Calculated properties

At the DFT (r2SCAN) level, Ti5TaOs4 (space group R-3m) shows a shear modulus of 101 GPa and a Young's modulus of 266 GPa.
At the DFT (r2SCAN) level, rhombohedral Bi8S3 (space group R-3m, rhombohedral) shows a shear modulus of 15 GPa and a Young's modulus of 38 GPa.
According to r²SCAN+rVV10, rhombohedral BiAlO3 (space group R-3, rhombohedral) has a shear modulus of 36.5 GPa, a Young's modulus of 88.2 GPa, a Poisson ratio of 0.21, a density of 6.70 g/cm³, a hydrostatic bulk modulus of 24.8 GPa and a universal anisotropy index of 6.5. Experimentally, BiAlO3 (perovskite, R3c) has a density of 8.201 g/cm³ (from unit-cell volume).
At the DFT (r2SCAN) level, Ni9Ga2Sn (space group P4/mmm) shows a shear modulus of 89.5 GPa, a Young's modulus of 233 GPa, a Poisson ratio of 0.30, a density of 9.40 g/cm³, a hydrostatic bulk modulus of 196 GPa and a universal anisotropy index of 0.79.
At the DFT (r2SCAN) level, tetragonal Li3PS4 (lithium thiophosphate) (space group I-42m, tetragonal) shows a shear modulus of 15 GPa and a Young's modulus of 40 GPa. In the lab, Li3PS4 (amorphous) shows a Young's modulus of 23 GPa (75Li2S-25P2S5 glass, approximate, ultrasonic velocities).
According to DFT (r2SCAN), orthorhombic YFe2GaC (space group Cmcm, orthorhombic) has a shear modulus of 56.6 GPa, a Young's modulus of 148 GPa, a Poisson ratio of 0.31, a density of 6.56 g/cm³, a hydrostatic bulk modulus of 126 GPa and a universal anisotropy index of 1.5.
At the r²SCAN+U level, rhombohedral NiZrF6 (space group R-3, rhombohedral) shows a shear modulus of 25.1 GPa, a Young's modulus of 46.4 GPa, a Poisson ratio of -0.08, a density of 3.81 g/cm³, a hydrostatic bulk modulus of 8.7 GPa and a universal anisotropy index of 4.9.
According to DFT (r2SCAN), TbAs (space group Fm-3m) has a shear modulus of 58.3 GPa, a Young's modulus of 142 GPa, a Poisson ratio of 0.21, a density of 7.82 g/cm³, a hydrostatic bulk modulus of 82.7 GPa and a universal anisotropy index of 0.53.
According to DFT (r2SCAN), rhombohedral Sc4Pt3Sn (space group R-3m, rhombohedral) has a shear modulus of 29.9 GPa, a Young's modulus of 83.3 GPa, a Poisson ratio of 0.39, a density of 9.75 g/cm³, a hydrostatic bulk modulus of 127 GPa and a universal anisotropy index of 0.45.
At the DFT (r2SCAN) level, tetragonal Ba2Rh3IrSn4 (space group P-4m2, tetragonal) shows a shear modulus of 28.6 GPa, a Young's modulus of 77.7 GPa, a Poisson ratio of 0.36, a density of 8.91 g/cm³, a hydrostatic bulk modulus of 91.1 GPa and a universal anisotropy index of 0.49.
According to DFT (r2SCAN), TiAl2Si (space group I4/mmm) has a shear modulus of 92.9 GPa, a Young's modulus of 223 GPa, a Poisson ratio of 0.20, a density of 3.64 g/cm³, a hydrostatic bulk modulus of 125 GPa and a universal anisotropy index of 0.43.
According to DFT (r2SCAN), V2AlC MAX phase (space group P63/mmc) has a shear modulus of 139 GPa, a Young's modulus of 333 GPa, a Poisson ratio of 0.20, a density of 4.95 g/cm³, a hydrostatic bulk modulus of 186 GPa and a universal anisotropy index of 0.08. In the lab, it shows a shear modulus of 116 GPa (polycrystal, ultrasonic speeds of sound), a Young's modulus of 235 GPa, a Poisson's ratio of 0.2 (211 MAX phase), a density of 4.81 g/cm³ (polycrystal) and a bulk modulus of 152 GPa (polycrystal, ultrasonic speeds of sound).